Calculations on the magnesium beryllium selenide MgBe2Se3 (space group Cc, monoclinic) with DFT (r2SCAN) yield a fixed-lattice dE_VBM/dT at 300 K of 0.28 meV/K, a fixed-lattice zero-point renormalisation of the valence band edge of 91 meV and a VB edge energy shift ΔE_v at 300 K excluding lattice expansion of 142 meV. Calculations on intermetallic Ba2Ga5Sn3 (space group C2/c, monoclinic) with DFT (r2SCAN) yield a ρ × λ (worst axis) of 86.3 ×10⁻¹⁶ Ω m². Calculations on C22H18CoN2O10 (space group P-1, triclinic) with hybrid DFT (HSE06) yield a calculated E_g (monolayer) of 2.61 eV. With DFT (r2SCAN), we obtain for Ga at infinite dilution in manganese boride MnB (space group Cmcm, orthorhombic) (remark: it replaces Mn) a dissolution energy at saturation of 1.78 eV and a ΔV of 2.6 Å³ per solute atom. Calculations on the potassium yttrium fluoride K3YF6 (space group P21/c, monoclinic) with HSE06+D3 yield a maximum phonon frequency at Γ with the non-analytical term correction of 477 cm-1. Calculations on intermetallic FeIr2Zn (space group P4/mmm, tetragonal) with vdW-DF-cx (remark: not the ground state) yield an average volume per atom of 13 A^3/atom. Calculations on P63/mmc V2AlC(0001) on Pbcn V2C(010) with r2SCAN+rVV10 yield a work per unit area to separate the interface into two free surfaces of 5.20 J/m2, a minimum distance across the interface d_min of 2.05 angstrom and a ΔΦ (film relative to the substrate) of 1.16 eV. Calculations on intermetallic LaPt5 (space group P6/mmm, hexagonal) with DFT (r2SCAN) yield an electronic density of states at the Fermi level N(E_F) of 0.65 per eV per atom. Calculations on Ca2Mg5As3N2 (space group I4/mmm, tetragonal) with DFT (r2SCAN) yield an electronic density of states at the Fermi level N(E_F) of 0.33 per eV per atom. Calculations on TiTa2W4 (space group C2/m) with PBEsol+DMFT yield a calculated band gap E_g of 0.0 eV. With DFT (r2SCAN), we obtain for the bismuth indium oxide BiInO3 (space group Pnma, orthorhombic) a bulk modulus B_0 of 148 GPa. With r2SCAN+rVV10, we obtain for Ga5As3Se3 (space group Pmm2, orthorhombic) (at 600 kelvin) a grain-interior phonon thermal conductivity parallel to a at 100 nm grain size of 4.5 W/(m K), a lattice thermal conductivity along the b axis within a single 100 nm grain of 1.9 W/(m K) and a κ_L along c in a single 100 nm grain of 2.5 W/(m K). With r2SCAN+U, we obtain for FeAsO4 (space group Imma, orthorhombic) a rigidity modulus of 52.3 GPa, a Young's modulus of 132 GPa, a negative ratio of transverse to axial strain of 0.27, a density ρ of 4.04 g/cm^3, a bulk modulus −V(∂P/∂V) of 93.6 GPa and an elastic anisotropy (universal index) of 0.31. Experiment gives FeAsO4 (monoclinic, P21/c) a density of 4.32 g/cm³ (single crystal, specific gravity). Calculations on intermetallic Rb3Na4Au4 (space group Immm, orthorhombic) with DFT (r2SCAN) yield a V_zz(Na) of 0.20 ×10²¹ V/m², an EFG asymmetry parameter η at the Na site of 0.70, a magnitude of e²qQ/h at the Na site of 0.497 MHz and a highest pure quadrupole resonance frequency of sodium of 0.268 MHz. Calculations on SnP2S6 (space group R3, rhombohedral) (lattice parameters and atomic positions from r2SCAN+rVV10) with PBE0 yield a calculated band gap E_g of 2.9 eV. When it is measured, the band gap is 2.3 eV (layered rhombohedral R3, single crystal, UV-Vis-NIR transmission). Calculations on intermetallic Mg4SnBi (space group C2/c, monoclinic) with DFT (r2SCAN) yield an electronic density of states N(E_F) with SO coupling of 0.30 per eV per atom. Calculations on the MoIr/diamond(110) metal-semiconductor junction with r2SCAN with HSE06 band edges (remark: this method failed its lab check) yield an n-type barrier height of 4.22 eV and a p-type barrier height of 1.08 eV. Calculations on the potassium zirconium tin fluoride KZrSnF7 (space group Pmna, orthorhombic) with hybrid DFT (HSE06) yield a calculated band gap E_g of 5.2 eV. With DFT (r2SCAN), we obtain for the scandium hafnium nitride Sc2HfN2 (space group R-3m, rhombohedral) an elastic constant C11 of 337 GPa, an elastic constant C12 of 73.7 GPa, an elastic constant C13 of 52.0 GPa, an elastic constant C33 of 268 GPa, an elastic constant C44 of 27.4 GPa and an elastic constant C14 of -11.7 GPa. With DFT (r2SCAN), we obtain for intermetallic Y3ScIn (space group Cmcm, orthorhombic) a ΔH_f of -0.2 eV/atom. Calculations on anticotunnite Li2O(100) (outermost layer Li, subsurface Li and 2 O, from the bulk band edges) with DFT (r2SCAN) yield a VBM depth below vacuum of 3.8 eV. With r2SCAN+rVV10 with HSE06 band edges, we obtain for a Cl_O center in orthorhombic V2O5 (space group Pmmn, orthorhombic) (Wyck. 4e, frac. coords 0.25 0.1 0.49, defect's lowest-energy growth limit) (remark: further charges may be stable) a formation energy (charge 0, Fermi level at VBM) of 1.75 eV. Calculations on marcasite-type FeSe2 (at the r2SCAN geometry) with RPA yield a bulk modulus B_0 of 124 GPa. Measurements on FeSe2 (Pnnm) find a bulk modulus of 121.6 GPa (marcasite type (ferroselite), single crystal, 298 K, second-order Birch-Murnaghan fit to 46 GPa, X-ray diffraction under pressure). Calculations on the barium cobalt rhenium oxide Ba2CoReO6 (space group Fm-3m, cubic) with r2SCAN+U yield an average volume per atom of 13 A^3/atom.